Task: estimate the HSE06+D3(BJ) result for triclinic ordered Zn₀.₅Cd₀.₅AlI₄ (#1).
Answer: theoretical minimum vertical band gap 3.451 eV, Hill-averaged shear modulus G_H 8.14 GPa, VRH Young's modulus 20.11 GPa and Poisson's ratio (Hill) 0.236

Q: What does r2SCAN give for BaCu2Te2 (P-3m1)?
A: The theoretical minimum vertical band gap is 1.090 eV.

Q: What does vdW-DF give for monoclinic K₂CaSn₂S₄ (#12)?
A: The theoretical minimum vertical band gap is 1.238 eV.

Task: estimate the sX-LDA result for hexagonal TlGaSSe (#186).
Answer: theoretical minimum vertical band gap 0.527 eV

In the lab, CsMnSb (P4/nmm) shows an ordered moment of 4.31 μB (powder, for Mn, 10 K, neutron diffraction).
Task: estimate the HSE06 result for tetragonal CsMnSb (#129).
Answer: theoretical minimum vertical band gap 1.451 eV, hole effective mass (harmonic mean over directions) 0.640 m₀ and maximum spin magnetic moment on a single atom 4.317 Bohr magnetons

Task: estimate the HSE12 result for NaSnH (P21/m).
Answer: theoretical minimum vertical band gap 0.473 eV

Task: estimate the HSE06 result for monoclinic MgAu₂F₈ (#12).
Answer: theoretical minimum vertical band gap 3.757 eV

Q: What does PBEsol give for monoclinic ordered LiBr₀.₅I₀.₅(010) (#8) (8.6 Å thin film)?
A: The theoretical minimum vertical band gap is 4.533 eV.

Task: estimate the HSE06 result for Cd3Hg2Se5 (Imm2).
Answer: theoretical minimum vertical band gap 0.740 eV

Q: What does PBEsol give for trigonal KCaBiI₆ (#149)?
A: The theoretical minimum vertical band gap is 2.847 eV.

Task: estimate the HSE06 result for tetragonal Hg₅Zn₂Se₇ (#119).
Answer: theoretical minimum vertical band gap 0.357 eV

Q: What does rVV10 give for triclinic C₄H₂₀B₄F₂N₂O₆ (#2) (P = 3 GPa)?
A: The theoretical minimum vertical band gap is 3.682 eV.

Task: estimate the CAM-B3LYP result for tetragonal ordered Ga₀.₆In₀.₄P₀.₄Sb₀.₆ (#119) (remark: doubtful: differences from other cells or methods may come from unequal k-meshes, smearings or other settings).
Answer: theoretical minimum vertical band gap 3.373 eV

Task: estimate the rVV10 result for monoclinic C₆N₄ (#14) (P = 0.5 GPa).
Answer: theoretical minimum vertical band gap 1.991 eV

Experimentally, unstrained Ca2Si (Pnma) has a band gap of 0.9 eV (298 K, from conductivity slope or optical absorption edge, not stated which).
Q: What does rMGGAC give for Ca2Si (Fm-3m) (+4.5% uniaxial strain along [001])?
A: The theoretical minimum vertical band gap is 0.776 eV.

Q: What does DD-RSH-CAM give for orthorhombic PF₃ (#40)?
A: The theoretical minimum vertical band gap is 11.21 eV and the median of the energy distribution of optical transitions is 18.13 eV.